Experiments find that CsS (Pm-3m, 2 atoms per cell, diffraction) has a unit cell volume of 79.01 Å³.

Experiment gives Co (hcp, P63/mmc, 2 atoms per cell) a unit cell volume of 22.13 Å³.

Experiments find that SiO2 (α-cristobalite, P41212, 12 atoms per cell, 303 K) has a unit cell volume of 171 Å³.

Experiments find that TmH2ClO2 (Pnma, 24 atoms per cell, 140 K, diffraction) has a unit cell volume of 277.7 Å³.

Experiment gives TiCo2Sn (Fm-3m, Z = 4, diffraction) a unit cell volume of 224.3 Å³.

Experiments find that Sr3SnO (cubic antiperovskite, Pm-3m, Z = 1, X-ray diffraction) has a unit cell volume of 135.6 Å³.

Experiments find that BaLiBS3 (P21/c, Z = 4, diffraction) has a unit cell volume of 514.5 Å³.

Experiments find that Cr23C6 (D8_4, Fm-3m, Z = 4) has a unit cell volume of 1201 Å³.

Experiments find that Ta3B4 (Immm, 14 atoms per cell, diffraction) has a unit cell volume of 144.2 Å³.

Experiment gives AlCuH28S2ClO22 (P-1, 55 atoms per cell, diffraction) a unit cell volume of 512.4 Å³.

Experiment gives Sc (β, A3, P63/mmc, 2 atoms per cell) a unit cell volume of 50.23 Å³.

Experiment gives Cr5B3 (I4/mcm, 32 atoms per cell, powder, X-ray diffraction) a unit cell volume of 302.9 Å³.

Experiments find that C8H10CoN4O6S2 (P-1, Z = 1, 300 K, diffraction) has a unit cell volume of 312.3 Å³.

Experiment gives Si2N2O (Cmc21, 20 atoms per cell, diffraction) a unit cell volume of 236.3 Å³.

Experiment gives CeBe13 (NaZn13 type, Fm-3c, Z = 8) a unit cell volume of 1118 Å³.

Experiments find that Ga4Pb4GeS12 (tetragonal, P-421c, Z = 2) has a unit cell volume of 984.2 Å³.

Experiment gives Pr3InN (Pm-3m, Z = 1, diffraction) a unit cell volume of 125.7 Å³.

Experiment gives H2CClF (P21, 10 atoms per cell, 30 K, diffraction) a unit cell volume of 133.9 Å³.

Experiment gives H12C6O (Pc, 76 atoms per cell, 2 K, diffraction) a unit cell volume of 590.9 Å³.

Experiments find that HoPdBi (half-Heusler, MgAgAs-type, F-43m, Z = 4, powder, X-ray diffraction) has a unit cell volume of 288.8 Å³.

Experiment gives BaGaSiH (P3m1, Z = 1, powder, diffraction) a unit cell volume of 82.79 Å³.

Experiment gives Ba17Er16Zn8Pt4O57 (I4/m, 204 atoms per cell, diffraction) a unit cell volume of 2962 Å³.

Experiment gives Th (α, cF4, Fm-3m, 4 atoms per cell) a unit cell volume of 131.4 Å³.

Experiment gives Ce5Sn4 (Pnma, 36 atoms per cell, diffraction) a unit cell volume of 1130 Å³.